{"compound": "amorphous Al2O3", "system": "interstitial C, mean over sites", "method": "HSE06", "remark": "this method missed its lab check; a learned potential made the glass", "vertical level above valence band (charge -3 to -2) [eV]": 2.08, "vertical level below conduction band (charge -3 to -2) [eV]": 3.39}
{"compound": "InAl7N8", "space_group": "Cm", "system": "interstitial H", "method": "DD-RSH-CAM", "transition level above valence band (+1/-1) [eV]": 3.86, "transition level below conduction band (+1/-1) [eV]": 1.42}
{"compound": "C8H9NO4S", "space_group": "P-1", "method": "r2SCAN+rVV10", "field gradient Vzz (N) [×10²¹ V/m²]": -8.89, "field gradient's asymmetry (N)": 0.48, "quadrupole coupling size (N) [MHz]": 4.39, "highest NQR line (N) [MHz]": 3.83, "field gradient Vzz (S) [×10²¹ V/m²]": 5.69, "field gradient's asymmetry (S)": 0.27}
{"compound": "ScSe3Si", "space_group": "R-3", "system": "H_{i} defect", "method": "DD-RSH-CAM", "transition level above valence band (+1/-1) [eV]": 1.56, "transition level below conduction band (+1/-1) [eV]": 0.81}
{"compound": "InPdZn2", "space_group": "P6_3/mmc", "method": "r2SCAN", "bulk modulus [GPa]": 102}
{"compound": "LaScO3/KNbO3 on GdScO3(001)", "method": "a dielectric-dependent hybrid with spin–orbit coupling", "hole barrier from the first layer into the second [eV]": -0.00293, "computed first layer's gap [eV]": 6.21, "computed second layer's gap [eV]": 2.93}
{"compound": "(10-11) Bi3Sn surface", "space_group": "R-3m", "system": "top layer 2 Bi, then SnBi", "method": "r2SCAN+rVV10", "work function [eV]": 4.22}
{"compound": "AsLiO3", "space_group": "C2/c", "method": "r2SCAN", "volume [Å³ per atom]": 11.6, "experiment": "volume 11.80 Å³/atom (diffraction)"}
{"compound": "ceria (CeO2)", "space_group": "Fm-3m", "method": "r2SCAN0", "electronic permittivity": 5.34, "experiment": "electronic permittivity 5.31 (fluorite)"}
{"compound": "BaBiO14P4Rb3", "space_group": "P2_1", "method": "r2SCAN", "mean electron effective mass [electron masses]": 7.80}
{"compound": "phase III NO3Tl", "method": "r2SCAN", "energy above hull [meV/atom]": 0.0, "cohesive energy [eV/atom]": 3.67, "density [g/cm³]": 5.87, "formation energy with spin-orbit coupling [eV/atom]": -0.554, "experiment": "density 5.556 g/cm³ (γ, orthorhombic, 295 K), formation enthalpy -58.01 kcal/mol (298 K)"}
{"compound": "ZrZnGe2", "space_group": "P4/nmm", "method": "LDA", "remark": "doubtful", "density of states within about 0.2 eV of the Fermi level [states/eV per atom]": 0.205}
{"compound": "MgMn(BO3)2", "space_group": "R-3", "system": "temperature: 300", "method": "r2SCAN+U", "remark": "without scattering by spins", "lattice thermal conductivity in its best direction at 300 K by the Boltzmann equation in r2SCAN+U [W/(m K)]": 26.84, "mean lattice thermal conductivity with one isotope of each element at 300 K by the Boltzmann equation in r2SCAN+U [W/(m K)]": 23.56, "lattice thermal conductivity along a at 300 K by the Boltzmann equation in r2SCAN+U [W/(m K)]": 26.84, "lattice thermal conductivity along b at 300 K by the Boltzmann equation in r2SCAN+U [W/(m K)]": 26.84, "lattice thermal conductivity along c at 300 K by the Boltzmann equation in r2SCAN+U [W/(m K)]": 15.27}
{"compound": "BeMgS4Zn2", "space_group": "P-42m", "method": "BEEF-vdW", "hole mass (harmonic mean over directions) [m_e]": 0.560, "shear modulus (Hill average) [GPa]": 33.93, "Young's modulus (Hill average) [GPa]": 87.69, "highest zone-centre vibration of the computed cell [cm⁻¹]": 466.3, "energy of mixing from BeZn3S4 and BeMg3S4 in the P-43m structure [meV/atom]": 5.436, "Poisson's ratio (Hill average)": 0.292}
{"compound": "VS2Br2", "space_group": "P-1", "method": "r2SCAN+rVV10", "energy above hull [meV/atom]": 26, "cohesive energy [eV/atom]": 3.63, "density [g/cm³]": 3.92}
{"compound": "YCuSnSe3", "space_group": "P21/m", "method": "r2SCAN+rVV10", "hole mass (along b) [m_e]": 0.73, "hole mass (at 15° from the normal to the ab plane) [m_e]": 3.6, "hole mass (at 15° from a) [m_e]": 5.6}
{"compound": "B2Co13Y3", "space_group": "P6/mmm", "method": "r2SCAN with spin–orbit coupling", "spin magnetisation [T]": 0.88}
{"compound": "Al2FeLa6", "space_group": "P-62m", "method": "r2SCAN", "field gradient Vzz (Fe) [×10²¹ V/m²]": -6.23, "field gradient's asymmetry (Fe)": 0.10, "field gradient Vzz (Al) [×10²¹ V/m²]": 0.36, "field gradient's asymmetry (Al)": 0.08, "quadrupole coupling size (Al) [MHz]": 1.28, "highest NQR line (Al) [MHz]": 0.384}
{"compound": "TmCuB5O10", "space_group": "Ibam", "system": "at 600 K", "method": "r2SCAN", "lattice thermal conductivity [W/(m K)]": 3.4, "isotopically pure lattice thermal conductivity [W/(m K)]": 3.5, "lattice thermal conductivity in 100 nm grains [W/(m K)]": 3.1, "lattice thermal diffusivity [mm²/s]": 0.98, "isochoric heat capacity [MJ/(m³ K)]": 3.46, "heat capacity weighted anharmonic linewidth percent of frequency": 3.8}
{"compound": "ordered AgGaTe0.5Se1.5", "space_group": "C2", "system": "Vac_{Te} defect", "method": "DD-RSH-CAM", "transition level above valence band (+2/0) [eV]": 0.69, "transition level below conduction band (+2/0) [eV]": 1.06, "transition level above valence band (0/-1) [eV]": 1.27, "transition level below conduction band (0/-1) [eV]": 0.48, "transition level above valence band (-1/-2) [eV]": 1.46, "transition level below conduction band (-1/-2) [eV]": 0.30}
{"compound": "FeIrSc", "space_group": "Imma", "method": "r2SCAN", "magnetisation [T]": 0.63, "spin polarisation at Fermi level [%]": -10}
{"compound": "HfS2(0001) deposited on SrTa2O6(101)", "method": "r2SCAN+rVV10", "work of separation [J/m²]": 0.61, "shortest distance across [Å]": 1.94, "interface dipole [eV]": 1.49}
{"compound": "AuBa6PdPt", "space_group": "P-31c", "method": "r2SCAN", "remark": "metallic, and in good metals electrons carry most of the heat", "bulk over shear modulus": 2.12, "longitudinal sound speed [km/s]": 2.49, "transverse sound speed [km/s]": 1.34, "mean sound speed [km/s]": 1.49, "Debye temperature [K]": 125, "minimum lattice thermal conductivity [W/(m K)]": 0.23}
{"compound": "AgCaZn2", "space_group": "R-3m", "method": "r2SCAN", "computed band gap [eV]": 0.00}